orthorhombic Au2 Hf1 Pd3 [Cmmm, no. 65]
functional: PBEsol+SOC
computed band gap: 0.00 eV

triclinic LiH<sub>2</sub>C<sub>5</sub>O<sub>4</sub> [P-1, no. 2]
functional: HSE
computed band gap: 4.24 eV

ZrFeNiSi2 [I-4m2]
functional: HSE
computed band gap: 0.00 eV

hexagonal Hf1 N1 Sc1 [P-6m2, no. 187], external pressure of 10 GPa
functional: OFR2
computed band gap: 0.00 eV

tetragonal Al4 N5 Sc1 [I-4m2, no. 119], under uniaxial strain of -2.25% in the [100] direction
functional: r2SCAN+rVV10
computed band gap: 2.94 eV
expt.: Al0.8Sc0.2N (alloy, P63mc): band gap 5.0 eV (film, absorption edge from spectroscopic ellipsometry)

trigonal Sc6 Se1 Te8 [P3m1, no. 156]
functional: HSE
computed band gap: 1.10 eV

triclinic Ag1 Cl4 Pd1 [P-1, no. 2]
functional: r2SCAN+rVV10
computed band gap: 0.28 eV

monoclinic Au1 Ca1 Ga1 In1 [C2/m, no. 12], external pressure of 3 GPa
functional: HSE
computed band gap: 0.00 eV

monoclinic As1 Ba2 N1 Zn1 [P2<sub>1</sub>/m, no. 11]
functional: HSE
computed band gap: 1.38 eV

tetragonal B1 Cu2 Se4 Tl1 [I-4, no. 82]
functional: r²SCAN
computed band gap: 0.22 eV

monoclinic Cl4 I1 Tl5 [C2/m, no. 12]
functional: HSE
computed band gap: 2.88 eV

TlSeS2 [P1]
functional: HSE
computed band gap: 1.46 eV

monoclinic Ga2 In1 Sb3 [Cc, no. 9]
functional: HSE
computed band gap: 0.65 eV

W2MoSiC4 [P3m1], P3m1 order with 10% unlike pairs
functional: PBEsol+DMFT
computed band gap: 0.00 eV

CuAl2S3Br [Cm]
functional: r2SCAN+D3(BJ)
computed band gap: 2.18 eV

trigonal H9 Mg2 Ni6 Re1 [P-31m, no. 162]
functional: r²SCAN
computed band gap: 0.00 eV

triclinic Br1 C2 Ca1 Yb1 [P-1, no. 2]
functional: HSE
computed band gap: 0.00 eV

tetragonal Al4 As1 Sb3 [I-42m, no. 121]
functional: G0W0 with spin-orbit coupling
computed band gap: 1.70 eV

MgZnS2 [Pmc21]
functional: r2SCANh
computed band gap: 3.94 eV

monoclinic Al24 O40 Zn3 [Cm, no. 8]
functional: r²SCAN
computed band gap: 0.00 eV

calcium ferrite-type CaAl<sub>2</sub>O<sub>4</sub> [Pnma, no. 62]
functional: DD-r2SCANH
computed band gap: 8.43 eV

tetragonal Ag1 In3 Sb2 Te2 [P-4m2, no. 115]
functional: B3LYP
computed band gap: 0.76 eV

tetragonal Co1 Ni1 Pd2 [P4/mmm, no. 123]
functional: r²SCAN
remark: doubtful: it relaxed to a cell whose proportions differ from the given one's by over 8%
computed band gap: 0.00 eV

Hg5Se4S [R3m]
functional: HSE
computed band gap: 0.00 eV